Computed values

NaSbTe2 [R-3m] | HSE06 | theoretical least direct gap: 1.45 eV; vs experiment: NaSbTe2 (alloy, Fm-3m): band gap = 0.47 eV
CaYIr4 [F-43m] | r2SCAN | lowest optical vibration at Γ: 68 cm⁻¹ | highest vibration at Γ, without the longitudinal shift: 227 cm⁻¹
Si₂B₂O₇ [P6mm, No. 183] | r2SCAN | volume: 22 Å³ per atom
ScTl₂NaCl₆ [Fm3̄m, No. 225] | r2SCAN | formation energy: -1.9 eV per atom
Ti₄Mg₂C₃O₃ [P3̄m1, No. 164] | r2SCAN | volume: 10 Å³ per atom
fluorite calcium fluoride | PBEsol | theoretical band gap: 7.2 eV; vs experiment: band gap = 12.0 eV (298 K)
rocksalt barium sulfide [Fm3̄m, No. 225], under 6 GPa | PBE | volume: 30 Å³ per atom; vs experiment: BaS (Fm-3m) at ambient pressure: volume = 32.58 Å³/atom (diffraction)
Ga₂CdSiN₄ [I4̄2m, No. 121] | HSE06 | volume: 12 Å³ per atom